Crystal & Space group & Functional & Result & lab value \\
\hline
Ti$_{6}$PtZn$_{5}$ & Cmmm & r2SCAN & largest spin moment within a sphere 0.72 μB; best other order less best altermagnet -57 meV per magnetic atom & - \\
ScZr$_{2}$Ti & Pmmn & r2SCAN & largest spin moment within a sphere 0.19 μB & - \\
nickel hexathiohypodiphosphate & R-3 & r2SCAN+rVV10 & largest spin moment within a sphere 1.39 μB & NiPS3 (monoclinic layered honeycomb, C2/m): ordered moment 1.05 μB (for Ni, quoted from earlier experiment) \\
ZnMnAl$_{4}$Se$_{8}$ & C2 & r2SCAN & largest spin moment within a sphere 4.30 μB & - \\
Zr4MnNi & I422 & r2SCAN & largest spin moment within a sphere 3.07 μB & - \\
GdPdSi & Pmmn & r2SCAN & largest spin moment within a sphere 7.11 μB; best other order less best altermagnet -4.8 meV per magnetic atom & - \\
MoMnRuAl & F-43m & r2SCAN & largest spin moment within a sphere 3.30 μB & - \\
Fe$_{2}$RuGe & Pmmm & r2SCAN & largest spin moment within a sphere 3.07 μB & Fe2RuGe (alloy, disordered inverse Heusler (XA, Hg2CuTi type), F-43m): ordered moment 2.49 μB (for Fe, 300 K, neutron powder diffraction) \\